Calculated properties

Formula; Space group; Case; Theory; Remark; Result; experiment
K2AgCuF6; R3; -; r2SCAN; -; average volume per atom 15.4 Å^3/atom; -
Li2O; Fm-3m; +1% biaxial strain in the (001) plane; HSE06; -; calculated bandgap energy 6.58 eV; unstrained Li2O (Fm-3m): optical gap = 6.6 eV (optical absorption)
hexagonal palladium telluride PdTe; P63/mmc, No. 194; -; PBEsol; -; formation energy -0.31 eV atom⁻¹; PdTe (kotulskite, P63/mmc): formation enthalpy = -37.7 kJ/mol, or -0.195 eV/atom (298.15 K)
tetragonal manganese nickel arsenide Mn3Ni4As3; I-4m2, No. 119; -; r2SCAN; -; "highest magnetic moment on any atom 3.84 μ_B; magnetisation μ_0M 1.03 T; absolute value of the spin polarization at E_F 29 %; magnetic energy difference ΔE = E_other − E_FM (lowest-energy other order) 95 meV per magnetic atom"; -
orthorhombic K2NbO3Cl; Aem2, No. 39; -; DD-r2SCANH with spin-orbit coupling; -; calculated bandgap energy 4.72 eV; -
B1 CsF; -; -; PBE; -; "Poisson's ratio (Voigt–Reuss–Hill average) 0.302; polycrystalline longitudinal sound velocity 2.756 km/s; transverse acoustic velocity v_T in polycrystalline form 1.468 km/s; θ_D^el 159.9 K"; Poisson's ratio = 0.318 (Voigt-Reuss-Hill average of Haussühl's measured elastic constants), Debye temperature = 245 K (from measurements near half the Debye temperature)
tetragonal barium aluminum hafnium oxide BaAl2HfO6; P4/mmm, No. 123; at 7.5 GPa; PBE; doubtful; reciprocal of the direction-averaged inverse hole effective mass 2.196 mₑ; -
tetragonal Mn-Fe-Ga compound Mn4Fe11Ga5; I4/m, No. 87; -; r2SCAN; -; formation energy -0.05 eV atom⁻¹; -
orthorhombic HAlO2; Pmn21, No. 31; (001) in-plane biaxial strain of +3%; r2SCAN+rVV10; -; "strain energy 15.44 meV/atom; average in-plane stress (σ_xx + σ_yy)/2 (tensile > 0) 11.58 GPa"; -
ScF3; Pm-3m; -; PBE0; -; formation energy -4.20 eV atom⁻¹; formation enthalpy = -1658 kJ/mol (298 K)
YPd2Sn; Fm-3m; -; PBEsol; -; "DOS near E_F (about ±0.2 eV) 0.515 states/eV per atom; ⟨v_F⟩ 5.129 10⁵ m/s"; -
triclinic LiCu5Be(BF4)F12; P1, No. 1; -; r2SCAN+rVV10; -; "shear elastic modulus 26 GPa; elastic modulus 68 GPa"; -
cubic Y-Mg-Pt compound YMgPt2; Fm-3m, No. 225; -; r2SCAN; -; "width of the hyperbolic energy window 0.00 eV; chroma C* 28; color coordinate L* 88; CIELAB red–green component -2; b* 28; minimum ħω_p over polarizations 6.94 eV"; -
B2 VRu; Pm-3m; (110) surface; r2SCAN+rVV10; -; electron work function 4.91 eV; -
fluorite-type PtGa2; Fm-3m; -; LDA; -; "DOS near E_F (about ±0.2 eV) 0.376 states/eV per atom; ⟨v_F⟩ 10.62 10⁵ m/s"; -
Pb2TeI2; P-3m1; -; r2SCAN+rVV10; -; net magnetic moment μ 0.00 μB/atom; -